Task: estimate the DFT-r2SCAN result for BeHg2STe2 (space group I-4m2).
Answer: volume 27.9 Å³/atom

Q: What does DFT-r2SCAN give for GaAgAu2 (space group P21/c)?
A: The bulk resistivity times mean free path along the axis where the product is largest is 15.5 ×10⁻¹⁶ Ω m².

Task: estimate the r²SCAN+rVV10 result for Cu(111) on BaSO4(001) (baryte structure) (remark: this method failed a lab check: a work of adhesion's change between two substrates).
Answer: reversible work per unit area to separate the interface into two free surfaces 0.44 J m-2, work of adhesion (capped at twice the metal surface energy) 0.44 J m-2 and contact angle 140 deg

Task: estimate the r²SCAN+SOC result for Ga2BaTe4 (space group Cccm) (remark: The undoped crystal's own electrons and holes change the coefficient by 10 μV/K or more up to 10¹⁸ per cm³ at 600 K and up to 10¹⁹ at 900 K, and the second set's often at heavier doping and lower temperature too. Those values, of which some even have their sign reversed, hang on the gap, and on giving electrons and holes the same relaxation time. r2SCAN usually makes a gap too narrow. HSE06 gives these bands a gap of 0.95 eV).
Answer: σ/τ (undoped, 300 K) 1.1e-05 ×10¹⁸ per Ω m s, σ/τ (undoped, 600 K) 0.012 ×10¹⁸ per Ω m s and σ/τ (undoped, 900 K) 0.16 ×10¹⁸ per Ω m s

Task: estimate the r²SCAN+U shifted to the HSE06 gap result for FeV3O8 (space group P-1).
Answer: calculated blueshift of the absorption onset from the bandgap 0.07 eV, E_onset (direct absorption, α = 10/μm) 2.81 eV, α at 589 nm (direct transitions only) 0.00 per μm and ideal solar cell efficiency for a 0.5 μm thick absorber with direct absorption only 14.4 %

Q: What does r²SCAN with HSE06 band edges give for a dysprosium-for-silver substitution in Ag3RbS2 (space group C2/m) (Wyckoff position 4i (0.4, 0, 0.35), at the chemical potential limit that most favours the defect) (remark: further charges may be stable)?
A: The energy of defect formation with the Fermi level at the gap centre is 1.59 eV.

Q: What does PBEsol+DMFT give for Ir5V (space group Cmmm)?
A: The largest persistent d-electron local moment in the paramagnet is 0.093 μ_B, the max. d-shell μ_inst is 1.801 μ_B and the mass enhancement m*/m is 1.035.

Task: estimate the DFT-r2SCAN result for Al4GeC4 (space group P63mc).
Answer: crystal density 3.64 g/cm^3 and crystal binding energy relative to isolated atoms 5.47 eV atom⁻¹

Q: What does DFT-r2SCAN give for BiSn6Ba2 (space group P-3m1)?
A: The spectral width of the hyperbolic regime is 0.00 eV and the avg. Im ε_inter for λ from 800 to 2500 nm is 49.

Task: estimate the DFT (LDA) result for In2Zn3S6 (space group P3m1).
Answer: ΔH_f -0.67 eV atom⁻¹

Task: estimate the r²SCAN+rVV10 with HSE06 band edges result for a cadmium monovacancy in ZnCd2Hg2Se5 (space group I-4m2) (remark: further charges may be stable).
Answer: charge-state transition level (+2/0) referenced to the VBM 0.21 eV, charge-state transition level (+2/0) under the CBM 0.57 eV, charge-state transition level (0/-2) referenced to the VBM 0.30 eV and charge-state transition level (0/-2) under the CBM 0.48 eV

Q: What does DFT-r2SCAN give for MnZn2AgSe4 (space group I-42m)?
A: The spontaneous magnetization is 0.24 T and the electron spin polarisation at ε_F is 100 %.

Task: estimate the DFT-HSE06 result for Zr3As4 (space group I-43d).
Answer: softest optical mode frequency at q = 0 (negative if unstable) 103.2 cm^-1

Q: What does DFT-r2SCAN give for Cu4MgLa (space group F-43m)?
A: The number of electrons in occupied 5d states per La atom is 3.0, the E_F-referenced center of mass of the occupied La 5d partial DOS is -2.58 eV, the number of electrons in occupied 4f states per La atom is 0.2, the E_F-referenced center of mass of the occupied La 4f partial DOS is -1.94 eV, the number of electrons in occupied 3d states per Cu atom is 9.7 and the E_F-referenced center of mass of the occupied Cu 3d partial DOS is -3.10 eV.

Task: estimate the DFT-r2SCAN result for Ga5Cu3Ca (space group Cmcm).
Answer: ε_2 at 0.5 eV excluding the intraband (Drude) term 74, ε_2 at 0.75 eV excluding the intraband (Drude) term 53, ε_2 at 1 eV excluding the intraband (Drude) term 50, ε_2 at 1.25 eV excluding the intraband (Drude) term 39, ε_2 at 1.5 eV excluding the intraband (Drude) term 37 and ε_2 at 2 eV excluding the intraband (Drude) term 29

Task: estimate the HISS result for a lead-for-cadmium substitution in CdSiP2 chalcopyrite (1/10 substitution).
Answer: calculated largest spacing between adjacent energy levels near the Fermi level 1.003 eV and calculated energy gap between occupied and unoccupied states 0.852 eV
Measurements on undoped CdSiP2 (I-42d) find a band gap of 2.2 eV.

Q: What does DFT-HSE06 give for K3B6O10Br (space group R3m)?
A: The calculated min. direct gap is 6.65 eV, the calculated band gap including spin-orbit coupling is 6.52 eV and the calculated E_g^dir (with SOC) is 6.52 eV.

Task: estimate the MS1 result for Nb3Cu2 (space group I4/mmm).
Answer: density of states within about 0.4 eV of the Fermi energy 0.582 states/eV per atom

Q: What does DFT-r2SCAN give for TaYLa2O7 (space group Cmcm) (remark: has imaginary modes)?
A: The ion-clamped dielectric constant is 4.40, the optical refractive index is 2.10, the linear birefringence is 0.029, the reflectance in the transparent region below the gap is 0.126, the α_el is 20.4 Å³ per formula unit and the highest polar LO phonon frequency is 690 cm^-1.

Task: estimate the r²SCAN+SOC result for holes in marcasite FeS2 (space group Pnnm) (remark: The undoped crystal's own electrons and holes change the coefficient by 10 μV/K or more up to 10¹⁸ per cm³ at 900 K, and the second set's often at heavier doping and lower temperature too. Those values hang on the gap, and on giving electrons and holes the same relaxation time. r2SCAN usually makes a gap too narrow. HSE06 gives these bands a gap of 2.23 eV).
Answer: absolute Seebeck coefficient S(T = 900 K) at doping level N = 1e+18 cm⁻³ 685 μV/K, absolute Seebeck coefficient S(T = 900 K) at doping level N = 1e+19 cm⁻³ 647 μV/K, absolute Seebeck coefficient S(T = 900 K) at doping level N = 1e+20 cm⁻³ 451 μV/K and absolute Seebeck coefficient S(T = 900 K) at doping level N = 1e+21 cm⁻³ 262 μV/K

Task: estimate the r²SCAN+rVV10 result for UO6S (space group C2/c).
Answer: calculated VBM–CBM gap 2.74 eV

Task: estimate the HSE06 with r²SCAN's spin-orbit shift result for the 2D heterostructure MoSeS/MoTeSe.
Answer: calculated band gap of MoTeSe 1.592 eV and calculated band gap of MoSeS 1.938 eV

Q: What does r²SCAN+U give for VZnO3 (space group C2/c)?
A: The mean Bader basin volume V_Bader of Zn is 10.2 Å^3, the mean Bader basin volume V_Bader of V is 7.0 Å^3 and the mean Bader basin volume V_Bader of O is 12.2 Å^3.

Task: estimate the DFT-r2SCAN result for ZnPd6Sb2 (space group P-62m).
Answer: reflectance at 450 nm 51 %, reflectance at 550 nm 57 %, reflectance at 633 nm 56 % and reflectance at 650 nm 55 %

Task: estimate the DFT-r2SCAN result for Hf2PSe (space group R3m).
Answer: ΔH_f -1.29 eV atom⁻¹

Q: What does DFT-r2SCAN give for ordered Ge0.5Si0.5S2 (space group I-4) (temp. 600 K)?
A: The κ_L,a is 3.9 W/mK, the lattice contribution to the b-axis thermal conductivity is 3.9 W/mK and the lattice part of the thermal conductivity along c is 5.1 W/mK.

Task: estimate the MACE-MPA-0 (machine-learned potential) result for the (11-20) surface of TiAlN2 (space group R-3m) (5.8 Å film).
Answer: surface energy σ 2.21 J m-2

Q: What does DFT (LDA) give for CdMgGe2As4 (space group P1) (remark: doubtful: it includes the strain energy of another functional's geometry)?
A: The energy per atom referenced to the I-4 atomic arrangement is 0.483 meV atom⁻¹.

Q: What does HISS give for Pt2Rb3CsH4 (space group Amm2)?
A: The elastic Debye temperature θ_D is 139.5 K.

Task: estimate the r²SCAN+rVV10 result for C10H16CdN6NiO2 (space group C2/c).
Answer: incompressibility 18 GPa

Q: What does r²SCAN+U give for Ce3Cs2Br8 (space group P-1)?
A: The width of the fully spin-polarized energy window below the VBM is 3.83 eV and the energy separation between the spin-up and spin-down conduction band minima is 0.32 eV.

Task: estimate the DFT-r2SCAN result for Nb10Ga3Sn3 (space group Fmm2).
Answer: absorption cross section per particle volume (C_abs/V) for a small sphere immersed in water, 400 to 700 nm 13 μm²/μm³ and absorption cross section per particle volume (C_abs/V) for a small sphere immersed in water, 700 to 1350 nm 4.6 μm²/μm³